{"compound": "InGa3P2Sb2", "space_group": "Cmm2", "system": "ordered, space group Cmm2", "method": "r2SCAN meta-GGA", "cell volume per atom [Å³/atom]": 26}
{"compound": "beryllium telluride", "space_group": "P4_2/mnm", "system": "+1% axial strain in the [110] direction", "method": "r2SCAN meta-GGA", "cell volume per atom [Å³/atom]": 24}
{"compound": "WCo3Al2", "space_group": "P4/mmm", "method": "r2SCAN meta-GGA", "cell volume per atom [Å³/atom]": 12}
{"compound": "Ag2SnAsS4", "space_group": "P1", "method": "GGA-PBEsol", "cell volume per atom [Å³/atom]": 19}
{"compound": "Zr6CuIn", "space_group": "Pm-3", "method": "vdW-DF-cx", "cell volume per atom [Å³/atom]": 21}
{"compound": "TaZrW2C4", "space_group": "P2/m", "method": "HISS", "cell volume per atom [Å³/atom]": 11}
{"compound": "KPuCl5", "space_group": "C2/c", "method": "r2SCAN+U", "cell volume per atom [Å³/atom]": 34}
{"compound": "MgAl2Se4", "space_group": "P-42m", "system": "P-42m order", "method": "BEEF-vdW", "cell volume per atom [Å³/atom]": 26}
{"compound": "BaPdAl4", "space_group": "Pmma", "method": "r2SCAN meta-GGA", "cell volume per atom [Å³/atom]": 22}
{"compound": "CrPd9In2", "space_group": "P4/mmm", "method": "r2SCAN meta-GGA", "cell volume per atom [Å³/atom]": 16}
{"compound": "Fr4PuO5", "space_group": "I4", "method": "r2SCAN+U", "cell volume per atom [Å³/atom]": 26}
{"compound": "Rb2Pt3NpO12", "space_group": "R-3m", "method": "r2SCAN meta-GGA", "cell volume per atom [Å³/atom]": 15}
{"compound": "SrZn3Al4", "space_group": "P4/mmm", "method": "HSE06 hybrid DFT", "cell volume per atom [Å³/atom]": 20}
{"compound": "yttrium indium oxide", "space_group": "Ibca", "method": "HSE06 hybrid DFT", "cell volume per atom [Å³/atom]": 14, "measured": "YInO3 (P63cm): volume = 13.86 Å³/atom (diffraction)"}
{"compound": "ordered HgSe0.4Te0.6", "space_group": "R3m", "method": "Hartree-Fock", "cell volume per atom [Å³/atom]": 35}
{"compound": "RhCu5Al6", "space_group": "Cmmm", "method": "r2SCAN meta-GGA", "cell volume per atom [Å³/atom]": 13}
{"compound": "InAl3As3Bi", "space_group": "Cm", "method": "r2SCAN meta-GGA", "cell volume per atom [Å³/atom]": 26}
{"compound": "Sn8Nb7O24(PO4)", "space_group": "Cm", "method": "r2SCANh", "cell volume per atom [Å³/atom]": 14}
{"compound": "vanadium(III) oxyfluoride", "space_group": "P2_12_12_1", "method": "r2SCAN+U", "cell volume per atom [Å³/atom]": 10}
{"compound": "stannite-type Cu2ZnSiTe4", "system": "under 6 GPa pressure", "method": "DFT-LDA", "cell volume per atom [Å³/atom]": 23}
{"compound": "Li2HgGa2Br6", "space_group": "P-1", "method": "r2SCAN+rVV10", "cell volume per atom [Å³/atom]": 32}
{"compound": "Ta2RuSi2", "space_group": "P4/mbm", "method": "revTPSS", "cell volume per atom [Å³/atom]": 15}
{"compound": "ScZr3Co4", "space_group": "Pmmm", "method": "r2SCAN meta-GGA", "cell volume per atom [Å³/atom]": 16}
{"compound": "ordered PtI1.25Br0.75", "space_group": "P1", "method": "PET-OMat-S (machine-learned potential)", "cell volume per atom [Å³/atom]": 38}